{"formula": "monoclinic RbZn(HSeO₃)₂Br", "sg": "P2/c, monoclinic", "xc": "r2SCAN", "vibrational entropy (50 K) [J/(mol K)]": 48, "vibrational entropy (100 K) [J/(mol K)]": 121, "vibrational entropy (200 K) [J/(mol K)]": 235, "vibrational entropy (298 K) [J/(mol K)]": 320, "vibrational entropy (600 K) [J/(mol K)]": 500, "vibrational entropy (1000 K) [J/(mol K)]": 649}
{"formula": "tetragonal CaRu₂GeAs", "sg": "I4mm, tetragonal", "case": "+0.5% (100) biaxial strain", "xc": "PBEsol+DMFT", "electronic heat capacity coefficient γ [mJ/(mol K²)]": 7.375}
{"formula": "cubic YHfCo₄", "sg": "F4̄3m, cubic", "xc": "r2SCAN", "energy above hull [meV/atom]": 98, "cohesive energy [eV/atom]": 5.03, "states at Fermi level [per eV per atom]": 0.81, "unenhanced Sommerfeld coefficient [mJ/(mol K²)]": 11.40, "density [g/cm³]": 9.65, "formation energy with spin-orbit coupling [eV/atom]": -0.131}
{"formula": "tetragonal CaCo₂Si₂", "sg": "I4/mmm, tetragonal", "case": "(100) face, film 7.7 angstroms in thickness", "xc": "PBEsol+DMFT", "electronic heat capacity coefficient γ [mJ/(mol K²)]": 10.165}
{"formula": "AuCd-type MoPt", "case": "sheared by +3.6% between the [010] and [001] axes", "xc": "PBEsol+DMFT", "electronic heat capacity coefficient γ [mJ/(mol K²)]": 3.792}
{"formula": "ZrNb3Mn8", "sg": "Cm", "xc": "r2SCAN", "cohesive energy [eV/atom]": 4.29, "states at Fermi level [per eV per atom]": 0.77, "unenhanced Sommerfeld coefficient [mJ/(mol K²)]": 21.8, "density [g/cm³]": 7.39}
{"formula": "tetragonal HfTaMnFe", "sg": "P4mm, tetragonal", "xc": "r2SCAN", "energy above hull [meV/atom]": 82, "cohesive energy [eV/atom]": 5.64, "states at Fermi level [per eV per atom]": 0.25, "unenhanced Sommerfeld coefficient [mJ/(mol K²)]": 2.32, "density [g/cm³]": 13.23, "formation energy with spin-orbit coupling [eV/atom]": -0.101}
{"formula": "YPu2Br6", "sg": "C2/m", "xc": "r2SCAN+rVV10", "energy above hull [meV/atom]": 43, "cohesive energy [eV/atom]": 4.11, "states at Fermi level [per eV per atom]": 0.53, "unenhanced Sommerfeld coefficient [mJ/(mol K²)]": 11.34, "density [g/cm³]": 6.30, "formation energy with spin-orbit coupling [eV/atom]": -1.767}
{"formula": "orthorhombic Ca₂RuO₄", "sg": "Cmce, orthorhombic", "case": "at 8 GPa", "xc": "PBEsol+DMFT", "electronic heat capacity coefficient γ [mJ/(mol K²)]": 47.712}
{"formula": "hexagonal Hf₂NiP₂", "sg": "P6₃/mmc, hexagonal", "xc": "r2SCAN", "energy above hull [meV/atom]": 0.0, "cohesive energy [eV/atom]": 6.12, "states at Fermi level [per eV per atom]": 0.14, "unenhanced Sommerfeld coefficient [mJ/(mol K²)]": 1.65, "density [g/cm³]": 10.21, "formation energy with spin-orbit coupling [eV/atom]": -1.289}
{"formula": "rhombohedral EuHfAs₂", "sg": "R3̄m, rhombohedral", "xc": "r2SCAN", "energy above hull [meV/atom]": 0.0, "cohesive energy [eV/atom]": 4.98, "states at Fermi level [per eV per atom]": 0.43, "unenhanced Sommerfeld coefficient [mJ/(mol K²)]": 4.04, "density [g/cm³]": 8.54, "formation energy with spin-orbit coupling [eV/atom]": -1.411}
{"formula": "orthorhombic Ag₃Sn", "sg": "Cmcm, orthorhombic", "xc": "r2SCAN", "energy above hull [meV/atom]": 18, "cohesive energy [eV/atom]": 2.95, "states at Fermi level [per eV per atom]": 0.25, "unenhanced Sommerfeld coefficient [mJ/(mol K²)]": 2.32, "density [g/cm³]": 9.75, "formation energy with spin-orbit coupling [eV/atom]": 0.021, "experiment": "Ag3Sn (Cu3Ti type (oP8), Pmmn): density 9.93 g/cm³; Ag3Sn (Pmmn): formation enthalpy -18.76 kJ/mol (298.15 K, solid-state EMF at 327-427 K)"}
{"formula": "Fe₀.₆₇B₀.₂₈C₀.₀₅ metallic glass", "xc": "r2SCAN", "remark": "a learned potential made the glass", "vibrational entropy at 300 K [k_B per atom]": 2.63, "zero-point energy [meV/atom]": 57.8}
{"formula": "orthorhombic TaCoCu₂", "sg": "Pmmn, orthorhombic", "xc": "PBEsol+DMFT", "electronic heat capacity coefficient γ [mJ/(mol K²)]": 4.760}
{"formula": "tetragonal NdNi₉In₂", "sg": "P4/mbm, tetragonal", "xc": "r2SCAN", "energy above hull [meV/atom]": 0.0, "states at Fermi level [per eV per atom]": 0.77, "unenhanced Sommerfeld coefficient [mJ/(mol K²)]": 21.7, "density [g/cm³]": 9.16, "net moment without 4f moments [μB per formula unit]": 0.00}
{"formula": "hexagonal HfN", "sg": "P6₃/mmc, hexagonal", "xc": "r2SCAN", "energy above hull [meV/atom]": 0.0, "cohesive energy [eV/atom]": 7.49, "states at Fermi level [per eV per atom]": 0.10, "unenhanced Sommerfeld coefficient [mJ/(mol K²)]": 0.46, "density [g/cm³]": 13.75, "formation energy with spin-orbit coupling [eV/atom]": -1.913, "experiment": "HfN (B1, Fm-3m): Sommerfeld coefficient 2.72 mJ/(mol K²) (low-temperature specific heat); HfN (Fm-3m): formation enthalpy -373.6 kJ/mol, or -1.936 eV/atom (298.15 K); HfN (cubic, Fm-3m): cohesive energy 7.57 eV per atom (atomization energy from thermochemical data at 298 K), density 13.7 g/cm³ (approximate)"}
{"formula": "hexagonal Hf₅As₄", "sg": "P6₃/mcm, hexagonal", "xc": "r2SCAN, harmonic, at constant volume", "harmonic heat capacity at 298 K by r2SCAN [J/(mol K)]": 215.1}
{"formula": "Cr5Ir", "sg": "P4/mmm", "case": "+3% biaxial strain in the (001) plane, other dimensions held", "xc": "PBEsol+DMFT", "electronic heat capacity coefficient γ [mJ/(mol K²)]": 22.986}
{"formula": "CaMgCu2P2", "sg": "P-3m1", "xc": "r2SCAN", "energy above hull [meV/atom]": 31, "cohesive energy [eV/atom]": 3.81, "states at Fermi level [per eV per atom]": 0.05, "unenhanced Sommerfeld coefficient [mJ/(mol K²)]": 0.72, "density [g/cm³]": 4.20}
{"formula": "orthorhombic ScNiRuAl", "sg": "Pmmm, orthorhombic", "xc": "r2SCAN", "energy above hull [meV/atom]": 8, "cohesive energy [eV/atom]": 5.32, "states at Fermi level [per eV per atom]": 0.20, "unenhanced Sommerfeld coefficient [mJ/(mol K²)]": 1.92, "density [g/cm³]": 6.80}
{"formula": "tetragonal CaPdCuGa₂", "sg": "I4̄m2, tetragonal", "xc": "PBEsol+DMFT", "electronic heat capacity coefficient γ [mJ/(mol K²)]": 5.085}
{"formula": "tetragonal La₂PtAu₃Zn₄", "sg": "P4̄m2, tetragonal", "xc": "r2SCAN", "energy above hull [meV/atom]": 43, "cohesive energy [eV/atom]": 3.63, "states at Fermi level [per eV per atom]": 0.57, "unenhanced Sommerfeld coefficient [mJ/(mol K²)]": 13.4, "density [g/cm³]": 10.79, "formation energy with spin-orbit coupling [eV/atom]": -0.671}
{"formula": "monoclinic FeV₂S₄", "sg": "C2/m, monoclinic", "xc": "r2SCAN", "energy above hull [meV/atom]": 26, "cohesive energy [eV/atom]": 4.72, "states at Fermi level [per eV per atom]": 0.12, "unenhanced Sommerfeld coefficient [mJ/(mol K²)]": 2.03, "density [g/cm³]": 4.08}
{"formula": "tetragonal Ni₃Sb", "sg": "I4/mmm, tetragonal", "xc": "PBEsol+DMFT", "electronic heat capacity coefficient γ [mJ/(mol K²)]": 5.628}